crystal & symmetry & system & expt. & theory & remark & result \\
\hline
NiSi(011) contact on GaTe(201̄) & - & - & - & r2SCAN+rVV10 with HSE06 band edges & this method failed a lab check: a barrier's change between two metals on one substrate & n-type Schottky barrier height 0.70 eV; p-type Schottky barrier height 0.95 eV \\
La8Rh3Au3N & R-3m & - & - & DFT-r2SCAN & - & incompressibility 60 GPa \\
trigonal Ni-Ag-In-Bi compound Ni₂Ag₂In₅Bi & P3m1, no. 156 & lead substitutional on indium (6-fold site), 1 in 15 & - & DFT-HSE06 & - & electronic DOS in a window of about ±0.4 eV centered on the Fermi energy 0.344 states/eV per atom \\
orthorhombic CsCoAmS₃ (cesium cobalt americium sulfide) & Cmcm, no. 63 & - & - & DFT-HSE06 & - & calculated energy band gap 0.61 eV \\
orthorhombic Na₂CsBSe₃ & Pmmn, no. 59 & - & - & r2SCAN+rVV10 & - & Na quadrupolar coupling magnitude 1.66 MHz; maximum sodium nuclear quadrupole resonance (NQR) frequency 0.829 MHz; main component Vzz of the EFG tensor at B 2.21 ×10²¹ V/m²; electric field gradient asymmetry η at the boron nucleus 0.06; B quadrupolar coupling magnitude 2.17 MHz; maximum boron nuclear quadrupole resonance (NQR) frequency 1.09 MHz \\
Sb4Te2S & R-3m & - & - & r2SCAN+rVV10 & - & mean Bader basin volume V_Bader of Sb 28.6 Å^3; mean Bader basin volume V_Bader of Te 37.0 Å^3; mean Bader basin volume V_Bader of S 24.5 Å^3 \\
orthorhombic Sr-Pt-Sn compound SrPtSn₂ & Cmcm, no. 63 & - & - & DFT-r2SCAN & - & reflectivity (450 nm) 47 %; reflectivity (550 nm) 46 %; reflectivity (633 nm) 42 %; reflectivity (650 nm) 43 % \\
orthorhombic Ca₃SbAs & Pmmn, no. 59 & - & - & r2SCAN+rVV10 & - & shortest Ca–As bond length 2.94 Å; shortest Ca–Sb bond length 3.03 Å \\
ZnSnO₃(112̄0) deposited on MgH₂(100) & - & - & - & r2SCAN+rVV10 & - & W_sep 2.45 J/m^2; shortest distance across the interface 1.68 Å; interfacial dipole shift 1.10 eV \\
ZrAgAl & Pnma & - & - & DFT-r2SCAN & - & average net Bader charge per Zr atom 1.28 e; average net Bader charge per Ag atom -1.43 e; average net Bader charge per Al atom 0.15 e \\
rhombohedral HfTi₄Ta₃N₈ (hafnium titanium tantalum nitride) & R3̄m, no. 166 & - & - & DFT-r2SCAN & - & main component Vzz of the EFG tensor at Hf -2.14 ×10²¹ V/m²; electric field gradient asymmetry η at the hafnium nucleus 0.00; Hf quadrupolar coupling magnitude 174 MHz; maximum hafnium nuclear quadrupole resonance (NQR) frequency 37.3 MHz; main component Vzz of the EFG tensor at Ta 2.31 ×10²¹ V/m²; electric field gradient asymmetry η at the tantalum nucleus 0.33 \\
orthorhombic ordered Hf₀.₂₅Zr₀.₇₅C & Cmmm, no. 65 & - & - & DFT-r2SCAN & - & shear modulus 178 GPa; tensile modulus 426 GPa \\
HfTa7SbTeO25 & Amm2 & - & - & DFT-HSE06 & - & mean atomic volume 13.7 Å³ per atom \\
hexagonal KDyS₂ (potassium dysprosium sulfide) & P6₃/mmc, no. 194 & - & KDyS2 (R-3m): volume 25.68 Å³/atom (294 K, diffraction) & DFT-r2SCAN & - & mean atomic volume 25.8 Å³ per atom \\
UCoGe & P63/mmc & - & - & DFT-r2SCAN & - & 6d-projected electron count per U site in the occupied bands 2.9; band center ε_6d − EF of occupied U states -2.92 eV; 5f-projected electron count per U site in the occupied bands 2.9; band center ε_5f − EF of occupied U states -0.79 eV; 3d-projected electron count per Co site in the occupied bands 7.7; band center ε_3d − EF of occupied Co states -2.14 eV \\
Lu2Zr2S7 & Fd-3m & - & - & CAM-B3LYP & - & calculated energy band gap 4.04 eV \\
MgHg2CdS4 & I-42m & (001) surface, ending in half a plane of Hg over 2 S, from the bulk band edges & - & DFT-HSE06 & - & surface ionisation energy 6.38 eV \\
Na5Pr4Si4O16F & I-4 & Al on Si's site, in the growth that favours it most & - & r2SCAN with HSE06 band edges & - & defect formation enthalpy with the Fermi energy at midgap 0.13 eV \\
orthorhombic Sm₃RuO₇ (samarium ruthenium oxide) & Amm2, no. 38 & - & - & DFT-r2SCAN & - & hole mass along the b-axis 7.1 m_e; hole mass parallel to the c-axis 11 m_e \\
CsGeSe3 & P-1 & - & - & DFT-PBEsol & - & E_form -0.63 eV atom⁻¹ \\
monoclinic La-Pt-Ag compound La₂Pt₂Ag₃ & C2/m, no. 12 & - & - & DFT-r2SCAN & - & interband part of Im ε(ω) at a photon energy of 0.5 eV 60; interband part of Im ε(ω) at a photon energy of 0.75 eV 40; interband part of Im ε(ω) at a photon energy of 1 eV 29; interband part of Im ε(ω) at a photon energy of 1.25 eV 22; interband part of Im ε(ω) at a photon energy of 1.5 eV 16; interband part of Im ε(ω) at a photon energy of 2 eV 14 \\
monoclinic ZrRbS₂F & P2₁/m, no. 11 & - & - & r2SCAN+rVV10 & without LO-TO splitting & top zone-centre optical mode 510 cm^-1 \\
film of CuInSe₂(110) on CuGaSe₂(110) & - & - & - & r2SCAN+rVV10 with dielectric-dependent hybrid r2SCAN band edges & - & valence-band edge of CuInSe₂ above that of CuGaSe₂ -0.01 eV \\
orthorhombic Hf-Ir-Ga compound Hf₂Ir₅Ga & Pbam, no. 55 & - & - & DFT-r2SCAN & - & 4p-projected electron count per Ga site in the occupied bands 2.4; band center ε_4p − EF of occupied Ga states -4.10 eV \\
Bi2CuTaO6 & P21/c & - & - & DFT-r2SCAN & - & Cu quadrupolar coupling magnitude 63.4 MHz; maximum copper nuclear quadrupole resonance (NQR) frequency 32.4 MHz; main component Vzz of the EFG tensor at Ta 10.6 ×10²¹ V/m²; electric field gradient asymmetry η at the tantalum nucleus 0.91; Ta quadrupolar coupling magnitude 816 MHz; maximum tantalum nuclear quadrupole resonance (NQR) frequency 159 MHz \\
monoclinic Sr₂SnO₈H₈ & P2₁/c, no. 14 & - & - & DFT-HSE06 & - & calculated energy band gap 5.77 eV \\
Zr3AlN & Cmcm & - & - & DFT (LDA) & - & electronic DOS in a window of about ±0.4 eV centered on the Fermi energy 0.636 states/eV per atom \\
cubic Hg-Al compound HgAl₂ & Fm3̄m, no. 225 & on the lattice of AuAl2 & - & vdW-DF & - & lowest optical-branch frequency at the BZ center (negative for an imaginary mode) 239.7 cm^-1 \\
Ti₂AlN(0001) deposited on Ca₂ZnN₂(001) & - & - & - & r2SCAN+rVV10 & - & shortest distance across the interface 2.00 Å; interfacial dipole shift 2.88 eV \\
triclinic Cu₂BaP₂Se₆ & P1̄, no. 2 & - & - & r2SCAN+rVV10 & - & elastic stiffness constant C44 24.9 GPa; elastic stiffness constant C55 9.2 GPa; elastic stiffness constant C66 6.6 GPa; elastic stiffness constant C14 2.0 GPa; elastic stiffness constant C15 -1.9 GPa; elastic stiffness constant C16 -1.7 GPa \\
triclinic C₃₄H₂₆ & P1̄, no. 2 & at 1.5 GPa & - & r2SCAN+D3(BJ) & without LO-TO splitting & top zone-centre optical mode 3222 cm^-1 \\
cubic Fe-Ir-Al compound Fe₂IrAl & F4̄3m, no. 216 & - & - & DFT-r2SCAN & - & interband part of Im ε(ω) at a photon energy of 3 eV 16; interband part of Im ε(ω) at a photon energy of 5 eV 8.6 \\